First-principles data

Within r²SCAN+rVV10, Ba2PdAg3Sb4 (P-4m2) is found to have a product of resistivity and electron mean free path along the least favourable axis of 43.9 ×10⁻¹⁶ Ω m². Within DFT-r2SCAN, Sc12NiIn3 (P4/mmm) is found to have a product of resistivity and electron mean free path along the least favourable axis of 33.0 ×10⁻¹⁶ Ω m² and a transport spin polarisation of 2 %. Within DFT-r2SCAN, Zn3MgSr4 (I4/mmm) is found to have a calculated energy gap of 0.00 eV. Within DFT-r2SCAN, Sc2NiIr (Fm-3m) is found to have a bulk elastic modulus of 147 GPa. Within DFT-r2SCAN, Li2O2 (P4_2/mnm) is found to have a m* of holes parallel to the (001) plane of 2.7 m₀ and a mh* along c of 3.4 m₀. Within LC-ωPBE, BiScSr2O6 (R-3) is found to have a calculated direct gap Eg,dir of 9.803 eV. Sn3MgC4N8 (R-3m) was studied in DFT-r2SCAN, where its mh* (harmonic average over directions) equals 0.543 m₀, its Hill shear modulus equals 24.49 GPa, its VRH-averaged elastic modulus E equals 65.94 GPa, its C11 equals 90.22 GPa and its C12 equals 41.72 GPa. Within SCAN+rVV10, W2GeSi (Fm-3m) is found to have a D(E) averaged from about 0.2 eV below to about 0.2 eV above EF of 1.033 states/eV per atom and an average Fermi velocity of 4.473 10⁵ m/s. Fe8N3 (C2) was studied in DFT-r2SCAN, where its magnetic moment equals 0.00 Bohr magnetons per atom. Be8K6O11 (P-1) was studied in r²SCAN shifted to the HSE06 gap, where its absorption threshold for vertical transitions at α = 1 μm⁻¹ equals 5.61 eV, its calculated absorption threshold measured from the band-gap energy equals 0.39 eV, its absorption threshold for vertical transitions at α = 10 μm⁻¹ equals 7.09 eV, its α_direct at λ = 589 nm equals 0.00 per μm and its theoretical maximum power conversion efficiency of a 0.5 μm thick solar cell from direct absorption equals 0.0 %. Within DFT-r2SCAN, the (211) face of Cu3Au-type SnPt3 is found to have a surface formation energy of 1.57 J m-2. SrCrSi4O10 (P4/ncc) (at 300 K) was studied in r²SCAN+U, where its median vg of heat-carrying phonons equals 2.2 km s⁻¹. Within DFT-r2SCAN, La2IrPt (P21/m) is found to have a nearest-neighbour bond length d(La–Ir) of 2.95 Å and a nearest-neighbour bond length d(Ir–Pt) of 2.97 Å. Within DFT-HSE06, V5Li3O8 (C2/m) is found to have a calculated energy gap of 1.05 eV. Within r²SCAN+U, Cu3Sr2O4Br2 (I4/mmm) is found to have a formation energy per atom of -1.71 eV per atom. SnSiTe3 (C2/m) was studied in r²SCAN+rVV10, where its ⟨V_Bader⟩(Sn) equals 26.4 Å³, its ⟨V_Bader⟩(Si) equals 17.2 Å³ and its ⟨V_Bader⟩(Te) equals 41.7 Å³. Within DFT-r2SCAN, the (110) surface of Mg4Rh6PtAs6 (Im-3m) is found to have a surface formation energy of 1.34 J m-2. Within DFT-r2SCAN, VMoPt4 (Pmmm) is found to have a V spin moment magnitude (with SOC) of 1.12 Bohr magnetons. Within r²SCAN+rVV10, C13H10N2O3 (P-1) is found to have a valence-band separation Ev1 − Ev2 of 0.27 eV. Within r²SCAN+rVV10, HgPb2S2I2 (C2/m) is found to have a nearest-neighbour bond length d(Hg–S) of 2.34 Å, a nearest-neighbour bond length d(Pb–S) of 2.80 Å and a nearest-neighbour bond length d(Pb–I) of 3.46 Å. FeNiAl5 (Amm2) was studied in DFT-r2SCAN, where its magnetic moment equals 0.00 Bohr magnetons per atom. Within r²SCAN+rVV10 with HSE06 band edges, gallium on the tellurium site (GaTe) in Ga2Te3 (Cc) (Wyckoff position 4a (0.13, 0.42, 0.36)) (remark: further charges may be stable) is found to have a (-1/+1) CTL above the VBM of 0.58 eV, a (-1/+1) CTL below the CBM of 0.77 eV, a (-3/-1) CTL above the VBM of 1.34 eV and a (-3/-1) CTL below the CBM of 0.01 eV. Er2SrSe4 (Pnma) was studied in r²SCAN+rVV10 (remark: 4f levels left out), where its E above hull equals 0.0 meV per atom and its mass per unit volume equals 6.53 g cm⁻³. In the lab, it shows a density of 6.44 g/cm³ (CaFe2O4 type, X-ray density). Within r²SCAN+U, Mn2CaF6 (P4_2/mnm) is found to have an rms vibrational amplitude of calcium along a single axis at T = 298 K of 0.102 Å, an rms vibrational amplitude of manganese along a single axis at T = 298 K of 0.095 Å and an rms vibrational amplitude of fluorine along a single axis at T = 298 K of 0.130 Å. LaIrAl6 (P4/mmm) was studied in DFT (LDA), where its D(E) averaged from about 0.2 eV below to about 0.2 eV above EF equals 0.353 states/eV per atom. NbCuS3 (Pnma) was studied in r²SCAN + spin-orbit coupling (remark: The undoped crystal's own electrons and holes change the coefficient by 10 μV/K or more up to 10¹⁹ per cm³ at 600 K and up to 10²⁰ at 900 K, and the second set's often at heavier doping and lower temperature too. Those values hang on the gap, and on giving electrons and holes the same relaxation time. r2SCAN usually makes a gap too narrow), where its thermopower S (undoped, c direction, 600 K) equals 81 μV K⁻¹ and its thermopower S (undoped, c direction, 900 K) equals 137 μV K⁻¹. Within r²SCAN+rVV10, SrLaNi2Sb2 (P-3m1) is found to have a formation energy per atom of -0.86 eV per atom. D03 AlFe3 was studied in HSEsol, where its formation energy per atom equals -0.11 eV per atom. Measurements on AlFe3 (Fm-3m) find a formation enthalpy of -78 kJ/mol (assessed experimental data). Within DFT-HSE06, an iron dopant on a silicon site (FeSi) in a-Si33.33O66.67 (at.%) (remark: this method missed its lab check; a learned potential made the glass; HSE06 spreads holes too much in silica; often inside a band) is found to have a σ of the vertical level E − EV over sites, q = 0 → +1 of 0.08 eV and a σ of the vertical level E − EV over sites, q = -1 → -2 of 0.16 eV. Within r²SCAN+U shifted to the HSE06 gap, Pb2MnWO6 (Pnma) is found to have a RI at 589 nm (along a) of 2.44, a refractive index at 589 nm for light polarized along b of 2.53 and a nc(589 nm) of 2.43. Within DFT-r2SCAN, PtBa (P6_3/mmc) is found to have a formation energy per atom of -0.90 eV per atom. Within r²SCAN with HSE06 band edges, Li on Mg's site in MgZnO2 (Pmc21) (remark: further charges may be stable) is found to have a (-1/0) CTL above the VBM of 1.21 eV and a (-1/0) CTL below the CBM of 2.65 eV.